- monoclinic Ac2CeK3Se6 in C2/m, No. 12: r2SCAN+rVV10 V/N 33.0 Å^3/atom
- tetragonal Au2Tm in I4/mmm, No. 139: r2SCAN0 V/N 19.8 Å^3/atom; vs experiment: volume 19.69 Å³/atom (diffraction)
- ottemannite (Sn2S3), ε_[010] = +0.5%, uniaxial: PBEsol0 V/N 23.3 Å^3/atom; vs experiment: unstrained Sn2S3 (Pnma): volume 23.28 Å³/atom (diffraction)
- monoclinic CrNiTe4 in P2/m, No. 10: r2SCAN+rVV10 V/N 24.6 Å^3/atom
- tetragonal Cu2RhHf in P4/mmm, No. 123: r²SCAN V/N 14.3 Å^3/atom
- tetragonal Zn3Au4Ti in P4/mmm, No. 123: r²SCAN V/N 16.0 Å^3/atom
- rhombohedral In5N2P2Sb in R3m, No. 160, pressure: 4 GPa: SevenNet-l3i5+D3(BJ) (machine-learned potential) V/N 21.3 Å^3/atom
- trigonal GeC in P3m1, No. 156, pressure: 6 GPa: PBEsol V/N 11.5 Å^3/atom
- orthorhombic Cd2BaSb2 in Fmmm, No. 69: r²SCAN V/N 31.2 Å^3/atom
- tetragonal TiHoGe in P4/nmm, No. 129: PBEsol V/N 20.4 Å^3/atom; vs experiment: volume 20.34 Å³/atom (diffraction)
- Nb2Ni5Te6 in P-1: r²SCAN V/N 22.2 Å^3/atom
- monoclinic C4H7LiO2 in P2_1/c, No. 14: r2SCAN+rVV10 V/N 8.7 Å^3/atom; vs experiment: volume 9.52 Å³/atom (298 K, diffraction)
- orthorhombic Ga3Ni2La3 in Cmcm, No. 63: r²SCAN V/N 22.1 Å^3/atom
- Cu3Au-type Ir3Ti: PBEsol V/N 14.1 Å^3/atom; vs experiment: volume 14.21 Å³/atom (diffraction)
- trigonal Zn5CaO6 in P31m, No. 157: PBEsol V/N 12.5 Å^3/atom
- hematophanite (Fe3Pb4O8Cl), pressure: 3 GPa: PBEsol V/N 13.6 Å^3/atom; vs experiment: Fe3Pb4O8Cl (P4mm) at ambient pressure: volume 14.70 Å³/atom (diffraction)
- Ti2RhGa in Cmmm: r²SCAN V/N 15.1 Å^3/atom
- hexagonal In3YC3 in P6_3/mmc, No. 194: HISS V/N 15.9 Å^3/atom
- monoclinic Ag3RbSe2 in C2/m, No. 12: r²SCAN V/N 25.1 Å^3/atom; vs experiment: volume 24.75 Å³/atom (diffraction)
- chalcopyrite ZnSiN2, biaxial ε_∥ = +1%, (110) plane: PBEsol V/N 10.4 Å^3/atom
- ZrAgZn14 in Amm2: r²SCAN V/N 15.3 Å^3/atom
- orthorhombic AuCa2 in Cmce, No. 64, ε_[100] = +1%, uniaxial: PET-OMat-S (machine-learned potential) V/N 34.5 Å^3/atom
- triclinic C11H12N4S2 in P-1, No. 2: r2SCAN+rVV10 V/N 10.1 Å^3/atom
- InAlS2 in I4/mcm: AM05 V/N 22.7 Å^3/atom